Calculated properties

ordered In0.5Ga0.5S (space group P-6m2)
functional: DFT-HSE06
calculated band gap: 1.91 eV

IrSBr5 (space group P-1)
functional: r2SCAN+rVV10
density: 5.31 g/cm³
cohesive energy: 2.84 eV/atom

GaSbCl (space group P-3m1)
functional: DFT-HSE06
calculated band gap: 0.97 eV

Cs2Ge2IBr5 (space group Pm)
functional: r2SCAN+rVV10
mean electron effective mass: 0.16 electron masses

W4Mg3Cs2O16 (space group I-42d)
functional: DFT-HSE06
calculated least direct gap: 6.67 eV

ZnK4As2 (space group R-3m), (0001) in-plane biaxial strain of +1%
functional: HSE06@PBE
calculated smallest direct gap: 1.423 eV

AuK2 (space group Fm-3m)
functional: DFT-r2SCAN
calculated band gap: 0.00 eV

ordered Sb2S1.5Te1.5 (space group C2/m), sheet, layer number N = 1
functional: PBE+D3(BJ)
cleavage energy: 0.39 J/m²

Fe2NaO3 (space group P-3m1)
functional: DFT-r2SCAN
net magnetic moment: 0.00 μB per atom

Ti2ZrHfN4 (space group I-4m2)
functional: DFT (LDA)
density of states within about 0.2 eV of the Fermi level: 0.387 states/eV per atom

Cu2FeTi2 (space group I4/mmm)
functional: DFT-r2SCAN
density: 6.99 g/cm³
energy above competing phases: -3 meV/atom
cohesive energy: 4.54 eV/atom
states at Fermi level: 0.54 per eV per atom

PdRb2O2 (space group Immm)
functional: r2SCAN+rVV10
density: 5.87 g/cm³
energy above competing phases: -69 meV/atom
cohesive energy: 3.54 eV/atom

CrSeCl (space group P3m1)
functional: DFT-r2SCAN
density: 4.05 g/cm³
energy above competing phases: -19 meV/atom
cohesive energy: 3.60 eV/atom

Fe2AcGe2 (space group I4/mmm)
functional: DFT-r2SCAN
formation energy: -0.37 eV per atom

GaAl3O6 (space group R3), Zn substituting for Ga, 1 in 4
functional: DFT-PBEsol
net spin moment of the cell: 1 μB
largest spin moment on one atom: 0.112 μB

Pd2Ni (space group I4/mcm)
functional: DFT-PBE
net magnetic moment: 0.44 μB per atom

ZrNa3N2 (space group P-3m1)
functional: DFT-r2SCAN
remark: the magnetic order is undecided
largest atomic moment: 0.06 μB
magnetisation: 0.01 T
size of the spin polarisation at Fermi level: 17 %
lead of parallel spins over the best other order: 0.0 meV per magnetic atom

ZnNa2 (space group I4/mcm)
functional: DFT-r2SCAN
lowest optical phonon at the zone centre (negative if imaginary): 56.72 cm⁻¹

3R-RhCuO2, (0001) in-plane biaxial strain of +0.8%
functional: DFT-r2SCAN
volume: 11.9 Å³ per atom
lab value: unstrained RhCuO2 (R-3m): volume 11.71 Å³/atom (diffraction)

Sr2CuAuAs2 (space group Pmma)
functional: r2SCAN+rVV10
net magnetic moment: 0.00 μB per atom

ε-hafnium dihydride (space group I4/mmm), (001) in-plane biaxial strain of +0.8%
functional: DFT-r2SCAN
volume: 8.7 Å³ per atom
lab value: unstrained HfH2 (I4/mmm): volume 8.77 Å³/atom (diffraction)

NaSbSe2 (space group R-3m)
functional: r2SCAN with spin-orbit coupling
spin splitting at the valence edge in r2SCAN: 0.000 meV
Rashba coefficient of the valence edge in r2SCAN: 0.00 eV Å
spin splitting at the conduction edge in r2SCAN: 0.000 meV
Rashba coefficient of the conduction edge in r2SCAN: 0.00 eV Å
valley splitting of the valence edge in r2SCAN: 0.000 meV

NiCo (space group Pnma)
functional: DFT-PBE
largest atomic moment: 1.78 μB
magnetisation: 1.27 T
size of the spin polarisation at Fermi level: 72 %
lead of parallel spins over the best other order: 119 meV per magnetic atom
lab value: NiCo (alloy, Fm-3m): ordered moment 1.8 μB (for Co, neutron diffuse scattering); NiCo (Fm-3m): saturation moment per atom 1.2 μB (extrapolated to 0 K and infinite field, magnetic induction)

NaLiZnBr4 (space group I-4)
functional: r2SCAN+rVV10
density: 3.63 g/cm³
cohesive energy: 2.89 eV/atom

GaZn2LiO4 (space group Pc)
functional: DFT-HSE06
calculated band gap: 3.74 eV

SnRb2GeO3 (space group P2_13)
functional: DFT-r2SCAN
net magnetic moment: 0.00 μB per atom

ReTa2 (space group P-3m1)
functional: DFT-r2SCAN
formation energy: -0.29 eV per atom

CdHgSe2 (space group P-4m2)
functional: DFT-PBEsol
remark: doubtful
mean linear thermal expansion coefficient at 300 K: 2.874 10⁻⁶/K

tetragonal double perovskite GaSr2SbO6
functional: an optimally tuned hybrid (PBE-based, with a spin-orbit correction)
calculated excess of the least direct gap over the band gap, by the optimally tuned hybrid: 0.00 eV

MnRh (space group Pm-3m), +2% biaxial strain in the (001) plane, other dimensions held
functional: DFT-PBEsol
net magnetic moment: 2.04 μB per atom

Ir3FeMn4H (space group P4/mmm)
functional: DFT-r2SCAN
net magnetic moment: 0.25 μB per atom

VZr2N3 (space group P-3m1)
functional: WC
remark: doubtful
density of states within about 0.2 eV of the Fermi level: 0.499 states/eV per atom